Calculated properties

Task: estimate the r²SCAN+rVV10 result for triclinic C₄H₁₁N₉O₈ in No. 2.
Answer: formation energy from the elements -0.42 eV/atom

Q: What does r2SCAN give for tetragonal ordered FeGa₀.₅Al₀.₅ in No. 123?
A: The bulk modulus K is 142 GPa.

Task: estimate the r2SCAN result for tetragonal CuMg₂Pd in No. 123.
Answer: colour parameter L* 85, colour parameter a* 7, colour coordinate b* 0.00 and CIELAB chroma 7

Task: estimate the r2SCAN result for Zr3Mo4 in I4/mmm.
Answer: Zr 4d partial density of states at the Fermi level per eV per Zr atom 0.92 and Mo 4d partial density of states at the Fermi level per eV per Mo atom 0.56

Task: estimate the r2SCAN result for the (120) face of orthorhombic ordered Ni₂Sn₀.₅Ge₀.₅ in No. 31 (nonmagnetic calculation).
Answer: surface energy 1.29 J/m²

Q: What does r²SCAN+rVV10 with HSE06 band edges give for a bismuth-on-sulfur antisite (Bi(S)) in orthorhombic Bi₂La₄S₉ in No. 62 (Wyck. 4c, x/a = 0.44, y/b = 0.25, z/c = 0.21) (remark: further charges may be stable)?
A: The luminescence band width at 300 K for capture of a hole by the defect with charge -1 is 0.34 eV.

Q: What does PBEsol give for the (010) face of monoclinic C₄Mo₂TiZr in No. 12 (6.2 Å thick film)?
A: The density of states N(E) averaged over approximately E_F ± 0.2 eV is 0.549 states/eV per atom.

Q: What does r2SCAN give for monoclinic CuRhSe₄ in No. 12?
A: The unscreened Drude plasma frequency ħω_p is 2.66 eV, the lowest unscreened intraband plasma energy over electric-field directions is 1.96 eV, the lowest plasmon energy ħω_pl is 20.31 eV, the −Re(ε)/Im(ε) at a wavelength of 633 nm is 0.21, the absorptance averaged over the solar spectrum in the opaque limit is 42 % and the visible light transmittance of a 10 nm film is 22 %.

Task: estimate the r²SCAN+rVV10 result for monoclinic AsSbSe₂Y₄ in No. 10.
Answer: absorptive part of the interband relative permittivity at 3 eV 7.3 and absorptive part of the interband relative permittivity at 5 eV 7.9

Q: What does vdW-DF2 give for orthorhombic CeSi in No. 62?
A: The net magnetization is 0.64 μB per atom.
In the lab, CeSi (Pnma) shows a saturation moment per atom of 0.875 μB (orthorhombic FeB-type, single crystal).

Q: What does r2SCAN give for a neutral palladium-on-gold antisite (Pd(Au)) in orthorhombic AuFe₂Pd₅ in No. 55 (32-atom simulation cell)?
A: The density of states N(E) averaged over approximately E_F ± 0.4 eV is 0.733 states/eV per atom, the spin polarisation near the Fermi level is -56.27 %, the net μ_spin per cell is 34.71 μ_B and the highest spin magnetic moment among all atomic sites is 3.609 μ_B.

Task: estimate the r2SCAN result for orthorhombic Au₂CdGeS₄ in No. 31 (+1.6% biaxial strain in (100), no Poisson relaxation).
Answer: ⟨d_NN⟩ 2.299 Å, shortest Cd nearest-neighbour distance 2.545 Å and longest Cd–neighbour distance in the first coordination sphere 3.010 Å

Q: What does r2SCAN give for orthorhombic CaGe₂Mg in No. 62?
A: The formation energy from the elements is -0.48 eV/atom.

Q: What does r²SCAN+U and HSE06 give for orthorhombic GeMgNiO₄ in No. 74?
A: The ν of the strongest IR band is 654 1/cm, the infrared intensity I_IR of the strongest IR-active phonon is 673 km/mol, the summed IR intensity ΣI_IR is 4146 km/mol and the frequency of the highest polar LO mode is 797 1/cm.

Task: estimate the r²SCAN+rVV10 result for Cs3Eu2I2Br5 in I4/mmm.
Answer: magnitude of the Eu spin magnetic moment with spin-orbit coupling 6.85 μ_B and net spin moment μ_S from a spin-orbit calculation 13.96 μB per formula unit

Task: estimate the BEEF-vdW result for triclinic HfMo₂O₁₀Sn in No. 2 (remark: doubtful: it includes the strain energy of another functional's geometry).
Answer: formation energy from the elements -2.24 eV/atom

Q: What does r²SCAN with HSE06 band edges give for a hydrogen interstitial (Hᵢ) in orthorhombic Ca₃OSi in No. 74 (in the growth limit that most favours this defect) (remark: further charges may be stable)?
A: The formation energy in the +1 charge state with the Fermi level at the valence band maximum is 0.75 eV and the formation energy in the -1 charge state with the Fermi level at the valence band maximum is 1.87 eV.

Task: estimate the r2SCAN result for cubic GePtZr in No. 216.
Answer: elastic modulus c11 224 GPa, elastic modulus c12 124 GPa and elastic modulus c44 80.3 GPa

Task: estimate the r²SCAN+rVV10 result for hexagonal BaMo₃Te₃ in No. 176.
Answer: electric field gradient (EFG) V_zz at barium nuclei 2.06 ×10²¹ V/m², η of the EFG at Ba 0.00, abs(C_Q) for Ba 11.8 MHz, Ba NQR frequency ν_NQR (highest line) 5.89 MHz, electric field gradient (EFG) V_zz at molybdenum nuclei -6.89 ×10²¹ V/m² and η of the EFG at Mo 0.98

Q: What does HSE06 + spin-orbit coupling give for electrons in monoclinic InSe₂ in No. 12?
A: The largest ratio of power factor to scattering time at 300 K is 10 ×10¹⁰ W/(m K² s), the largest ratio of power factor to scattering time at 600 K is 28 ×10¹⁰ W/(m K² s) and the largest ratio of power factor to scattering time at 900 K is 46 ×10¹⁰ W/(m K² s).

Task: estimate the r²SCAN+rVV10 result for a cubic HfN(100)/trigonal Te(101̄0) stack.
Answer: shortest nearest-neighbour distance across the interface 2.83 Å and dipole potential step across the interface -2.41 eV

Task: estimate the HSEsol result for monoclinic Br₂FeI₂Li in No. 5 (-1.5% isotropic strain within the (001) plane).
Answer: computed VBM–CBM gap 2.60 eV

Task: estimate the r2SCAN result for Ti3V2Mo3 in Immm.
Answer: resistivity–mean free path product along the worst axis 9.99 ×10⁻¹⁶ Ω m²

Task: estimate the r2SCAN result for hexagonal CuGaLa in No. 187.
Answer: Fermi-level density of states 0.52 per eV per atom